Simulation summary

We ran hybrid DFT (HSE06) on Sr2NBr (R-3m) and found that its calculated least direct gap is 2.94 eV.
When RbCuO2 (Cmcm) is calculated with hybrid DFT (HSE06), the calculated least direct gap is 3.43 eV.
When tetragonal CsSnBr3 is calculated with hybrid DFT (HSE06), the calculated least direct gap is 0.92 eV.
We ran hybrid DFT (HSE06) on perovskite CaZrS3 (Pnma) and found that its calculated least direct gap is 2.03 eV.
We ran r²SCAN+U+rVV10 on Na2Fe3O6 (C2/m) and found that its calculated least direct gap is 0.68 eV.
We ran hybrid DFT (HSE06) on AgIn2AsSe2 (I-4m2) and found that its calculated least direct gap is 0.54 eV.
When SbAsS3 (Pna21) is calculated with r²SCAN+D4, the calculated least direct gap is 1.98 eV.
We ran hybrid DFT (HSE06) on NaCuO (I4/mmm) and found that its calculated least direct gap is 2.81 eV.
We ran hybrid DFT (HSE06) on ordered Cd0.5Zn0.5S (Pna21) and found that its calculated least direct gap is 2.73 eV.
We ran hybrid DFT (HSE06) on KCdP (P4/nmm) and found that its calculated least direct gap is 1.36 eV.
We ran hybrid DFT (HSE06) on SrIn2Ta2O7 (I4/mmm) and found that its calculated least direct gap is 2.86 eV.
We ran r²SCAN+rVV10 on Tl2PbI4 (Cmmm) and found that its calculated least direct gap is 2.17 eV.
When TlSe (I4/mcm) is calculated with HSE06+D3, the calculated least direct gap is 0.91 eV, the calculated band gap with spin-orbit coupling is 0.28 eV, the density is 8.74 g/cm³ and the energy above competing phases is -40 meV/atom. Experimentally, it has a smallest direct gap of 0.99 eV (in the basal plane, polarised optical measurement), a band gap of 0.75 eV (tetragonal) and a density of 8.15 g/cm³ (tetragonal).
When Cu2ZnO4 (Fd-3m) is calculated with r²SCAN+rVV10, the calculated least direct gap is 1.05 eV.
We ran hybrid DFT (HSE06) on CsK2H3 (Immm) and found that its calculated least direct gap is 3.88 eV.
When AgGaSiSe4 (I-4) is calculated with hybrid DFT (HSE06), the calculated least direct gap is 2.82 eV.
We ran hybrid DFT (HSE06) on Cs2Ni3S4 (Fddd) and found that its calculated least direct gap is 2.78 eV.
When CuAs2Cl (R3m) is calculated with hybrid DFT (HSE06), the calculated least direct gap is 1.48 eV.
We ran hybrid DFT (HSE06) on Rb3TeBr (R3c) and found that its calculated least direct gap is 2.44 eV.
When Ba2SbCl (P21/c) is calculated with hybrid DFT (HSE06), the calculated least direct gap is 2.04 eV.
When TcF6 (R-3m) is calculated with r²SCAN+rVV10, the calculated least direct gap is 0.46 eV.
We ran HSE06+D3 on WMo2Te6 (P-6m2) and found that its calculated least direct gap is 1.61 eV, its density is 8.27 g/cm³ and its energy above competing phases is 78 meV/atom.
When Ca2HfTe4 (Cmmm) is calculated with hybrid DFT (HSE06), the calculated least direct gap is 1.13 eV.
When As2O3 (R3m) is calculated with hybrid DFT (HSE06), the calculated least direct gap is 4.40 eV. When As2O3 (monoclinic, P21/c) is measured, the band gap is 4.0 eV.